1. Cu$_2$Sr$_2$S$_3$ (space group C2/m, No. 12): r2SCAN meta-GGA formation energy relative to the convex hull 64 meV atom⁻¹, cohesive energy of the solid 4.33 eV/atom, volumetric mass density 4.21 g/cm³
2. TaK$_3$Po$_3$Se (space group R3m, No. 160): r2SCAN+rVV10 cohesive energy of the solid 3.48 eV/atom, volumetric mass density 5.44 g/cm³, formation energy with SOC -0.782 eV/atom
3. AlN (space group F$\bar{4}$3m, No. 216): WC cell volume per atom 10.5 Å3/atom; vs experiment: AlN (P63mc): volume 10.43 Å³/atom (diffraction)
4. AuPdCo (space group P4/nmm, No. 129): r2SCAN meta-GGA magnetic moment per atom 0.75 μ_B/atom
5. cubic NaCl (100) on a tetragonal Sm$_2$O$_2$Te (103) substrate, coincidence cell 2: r2SCAN+rVV10 with HSE06 band edges (remark: 4f levels left out) ΔE$_v$ (NaCl relative to Sm$_2$O$_2$Te) -3.83 eV, ΔE$_c$ (NaCl relative to Sm$_2$O$_2$Te) 0.827 eV
6. Ti$_2$ThO$_6$ (space group C2/m, No. 12): r2SCAN meta-GGA formation energy relative to the convex hull 0.0 meV atom⁻¹, cohesive energy of the solid 7.21 eV/atom, volumetric mass density 6.06 g/cm³, formation energy with SOC -3.616 eV/atom; vs experiment: density 6.08 g/cm³ (β, brannerite, single crystal, from lattice constants, X-ray), formation enthalpy -3095 kJ/mol, or -3.5642 eV/atom (monoclinic (thorutite), 298 K)
7. Zn$_2$HgMgSe$_4$ (space group I$\bar{4}$2m, No. 121), Mg vacancy: DD-RSH-CAM (remark: further charges may be stable) ε(2+/0) − E$_v$ 0.70 eV, E$_c$ − ε(2+/0) 1.83 eV, ε(0/2−) − E$_v$ 1.25 eV, E$_c$ − ε(0/2−) 1.28 eV
8. Al$_4$PtRh$_2$Ni (space group R$\bar{3}$m, No. 166): r2SCAN meta-GGA intraband plasma frequency 4.89 eV, rms electron group velocity at E$_F$ 4.52 ×10⁵ m/s, resistivity–mean free path product (ρλ) 11.8 ×10⁻¹⁶ Ω m², ħω_p,min 4.52 eV, largest intraband plasma frequency 5.07 eV, resistivity scaling figure of merit ρλ for the best axis 11.1 ×10⁻¹⁶ Ω m²
9. Zr$_2$CN (space group R$\bar{3}$m, No. 166): r2SCAN meta-GGA intensity reflection coefficient at 450 nm 23 %, intensity reflection coefficient at 550 nm 17 %, intensity reflection coefficient at 633 nm 38 %, intensity reflection coefficient at 650 nm 44 %
10. CoFeP (space group P$\bar{6}$2m, No. 189): r2SCAN meta-GGA 3d orbital population per Fe atom (occupied states) 6.8, centroid of the occupied Fe 3d PDOS (E$_F$ = 0) -2.71 eV, 3d orbital population per Co atom (occupied states) 8.0, centroid of the occupied Co 3d PDOS (E$_F$ = 0) -2.42 eV, 3p orbital population per P atom (occupied states) 3.8, centroid of the occupied P 3p PDOS (E$_F$ = 0) -5.91 eV
11. Cu2PbSe2Te (space group Imm2): DFT-LDA (remark: doubtful: it includes the strain energy of another functional's geometry) formation enthalpy -0.12 eV/atom
12. Zn$_3$Pt$_4$Ba$_2$Ge (space group P$\bar{4}$m2, No. 115): r2SCAN meta-GGA 5p orbital population per Ba atom (occupied states) 6.0, centroid of the occupied Ba 5p PDOS (E$_F$ = 0) -13.25 eV, 5d orbital population per Pt atom (occupied states) 9.3, centroid of the occupied Pt 5d PDOS (E$_F$ = 0) -3.09 eV, 3d orbital population per Zn atom (occupied states) 10, centroid of the occupied Zn 3d PDOS (E$_F$ = 0) -7.25 eV
13. Zn3SSeTe (space group Imm2): Stillinger-Weber (force field) lowest q = 0 optical phonon frequency ν$_{opt}$ (minus sign if imaginary) 88.56 cm^-1
14. Y3CuZn2 (space group Cmmm): r2SCAN meta-GGA cell volume per atom 22.0 Å3/atom
15. Ga$_2$ZnO$_4$ (space group Imma, No. 74): r2SCAN meta-GGA ε$_∞$ 4.01, ionic part of the relative permittivity 7.38, RI 2.00, optical birefringence 0.012, reflectivity below the band gap 0.111, electronic polarisability 8.58 Å³ per formula unit; vs experiment: Ga2ZnO4 (Fd-3m): electronic permittivity 3.78 (single crystal, infrared ellipsometry), refractive index 1.91 (spectroscopic ellipsometry)
16. In$_2$SrBa$_2$As$_4$ (space group C2/m, No. 12): r2SCAN+rVV10 shifted to the HSE06 gap refractive index at 6° from [001] at a wavelength of 589 nm 3.59, index of refraction for b-polarized light (589 nm) 3.67, n(589 nm) nearly ⊥ bc 3.86
17. Zn$_4$PdIr$_2$ (space group I4/mmm, No. 139): r2SCAN meta-GGA ⟨V$_{Bader}$⟩(Ir) 20.0 Å³, ⟨V$_{Bader}$⟩(Pd) 16.9 Å³, ⟨V$_{Bader}$⟩(Zn) 12.0 Å³
18. BiInCa$_4$ (space group P4/mmm, No. 123): r2SCAN meta-GGA DOS at the Fermi level (SOC included) 0.07 per eV per atom
19. Au$_2$BaB$_2$ (space group I4/mmm, No. 139): MS2 density of electronic states g(E) within roughly 0.2 eV on either side of the Fermi level 0.331 states/eV per atom
20. BaY2O4 (space group Pnma), interstitial H, in the growth that favours it most: r2SCAN with HSE06 band edges E$_{form}$ at the VBM (q = +1) -1.82 eV, E$_{form}$ at the VBM (q = -1) 5.54 eV
21. Al5O3N3 (space group Pmm2): r2SCAN meta-GGA 44 component of the elastic stiffness tensor in Voigt notation 54.5 GPa, 55 component of the elastic stiffness tensor in Voigt notation 137 GPa, 66 component of the elastic stiffness tensor in Voigt notation 27.3 GPa
22. ZnMgRbCl$_5$ (space group C2/c, No. 15): r2SCAN+rVV10 theoretical direct gap E$_g$^dir 5.16 eV
23. RhFeCo$_2$Se$_6$ (space group R3, No. 146): r2SCAN meta-GGA local magnetic moment on Fe 1.48 μB
24. SnNi$_2$La$_2$SiP$_2$ (space group P4mm, No. 99): DFT (PBEsol) (remark: without LO-TO splitting) ω$_{max}$(Γ) 446 cm^-1
25. AlInAg$_2$O$_4$ (space group P$\bar{3}$m1, No. 164), Si dopant on an Al site, atomic chemical potentials pinned by the products of host decomposition: r2SCAN with HSE06 band edges (remark: further charges may be stable) formation energy with the Fermi level at midgap 1.65 eV
26. RhZr$_2$Mg (space group P4mm, No. 99), at p = 4.5 GPa: HISS lowest q = 0 optical phonon frequency ν$_{opt}$ (minus sign if imaginary) 137.4 cm^-1
27. melt-quenched amorphous O$_{60}$Sc$_{40}$, Yb dopant on a Sc site, site-averaged, E$_F$ at VBM, μ from fcc Yb and hcp Sc: r2SCAN meta-GGA (remark: the same calculation in HSE06 failed its lab check; a learned potential made the glass) defect formation energy (q = +1) 1.07 eV, defect formation energy (q = 0) 1.20 eV, defect formation energy (q = -1) 4.28 eV
28. ScPd$_3$Cs$_2$F$_{12}$ (space group R$\bar{3}$m, No. 166): r2SCAN meta-GGA EFG V$_{zz}$ (Cs) -1.15 ×10²¹ V/m², quadrupole asymmetry parameter for cesium 0.00, unsigned quadrupole coupling constant (QCC) of Cs 0.095 MHz, Cs NQR frequency ν$_{NQR}$ (highest line) 0.020 MHz, EFG V$_{zz}$ (Sc) 1.11 ×10²¹ V/m², quadrupole asymmetry parameter for scandium 0.00
29. NbNiZn (space group P63/mmc): r2SCAN meta-GGA ρ × λ (worst axis) 25.4 ×10⁻¹⁶ Ω m²
30. CuSn2GaO4 (space group C2/m): r2SCAN+D3(BJ)-ATM effective mass of electrons 0.69 m0
31. PtSrF$_6$ (space group R$\bar{3}$, No. 148): r2SCAN meta-GGA basal-plane hole effective mass 10 m0, hole effective mass along c 7.8 m0
32. C$_{12}$H$_{12}$NaO$_{12}$Y (space group C222$_1$, No. 20): HSE06 hybrid DFT theoretical direct gap E$_g$^dir 3.77 eV, theoretical band gap in the presence of spin-orbit coupling 3.77 eV